Calculated properties

* trigonal caesium antimony chloride (P-3m1): an independent-particle absorption spectrum (r2SCAN+rVV10, shifted to HSE06's gap) birefringence value (Δn) at λ = 589 nm 0.012, optical constant n at 589 nm 2.12, computed optical absorption edge minus bandgap 0.14 eV
* KSb(PO4)2 (R-3): an independent-particle absorption spectrum (r2SCAN, shifted to HSE06's gap) birefringence value (Δn) at λ = 589 nm 0.054, optical constant n at 589 nm 1.64, computed optical absorption edge minus bandgap 0.34 eV
* SnNb2O6 (C2/c): an independent-particle absorption spectrum (r2SCAN+rVV10, shifted to HSE06's gap) birefringence value (Δn) at λ = 589 nm 0.340, optical constant n at 589 nm 2.65, computed optical absorption edge minus bandgap 0.13 eV
* NaSn2Br5 (P2_1/m): an independent-particle absorption spectrum (r2SCAN+rVV10, shifted to HSE06's gap) birefringence value (Δn) at λ = 589 nm 0.116, optical constant n at 589 nm 2.25, computed optical absorption edge minus bandgap 0.09 eV
* WSi2P4 (R3m): an independent-particle absorption spectrum (r2SCAN+rVV10, shifted to HSE06's gap) birefringence value (Δn) at λ = 589 nm 0.134, optical constant n at 589 nm 3.71, computed optical absorption edge minus bandgap 0.00 eV
* NaCuS (P63/mmc): an independent-particle absorption spectrum (r2SCAN+rVV10, shifted to HSE06's gap) birefringence value (Δn) at λ = 589 nm 0.495, optical constant n at 589 nm 2.53, computed optical absorption edge minus bandgap 0.01 eV
* γ-Ge3N4 (Fd-3m): an independent-particle absorption spectrum (r2SCAN, shifted to HSE06's gap) birefringence value (Δn) at λ = 589 nm 0.000, optical constant n at 589 nm 2.47, computed optical absorption edge minus bandgap 0.51 eV; vs experiment: refractive index 2.4 (Brillouin scattering combined with laser ultrasonics)
* ordered InSe0.75S0.25 (R3m): an independent-particle absorption spectrum (r2SCAN+rVV10, shifted to HSE06's gap) birefringence value (Δn) at λ = 589 nm 0.135, optical constant n at 589 nm 2.94, computed optical absorption edge minus bandgap 0.09 eV
* AgNbMoO6 (P-1): an independent-particle absorption spectrum (r2SCAN, shifted to HSE06's gap) birefringence value (Δn) at λ = 589 nm 0.372, optical constant n at 589 nm 2.41, computed optical absorption edge minus bandgap 0.27 eV
* InSbO4 (indium antimonate) (I4_1md): an independent-particle absorption spectrum (r2SCAN+rVV10, shifted to HSE06's gap) birefringence value (Δn) at λ = 589 nm 0.065, optical constant n at 589 nm 2.03, computed optical absorption edge minus bandgap 0.55 eV
* gamma′-GaSe (R-3m): an independent-particle absorption spectrum (r2SCAN+rVV10, shifted to HSE06's gap) birefringence value (Δn) at λ = 589 nm 0.038, optical constant n at 589 nm 2.89, computed optical absorption edge minus bandgap 0.24 eV; vs experiment: GaSe (phase not stated): size of the birefringence 0.35 (at 1000 nm, approximate value), refractive index 2.75 (single crystal, at 1547 nm)
* RbBr2Cl (Pmc2_1): an independent-particle absorption spectrum (r2SCAN+rVV10, shifted to HSE06's gap) birefringence value (Δn) at λ = 589 nm 1.023, optical constant n at 589 nm 2.27, computed optical absorption edge minus bandgap 0.22 eV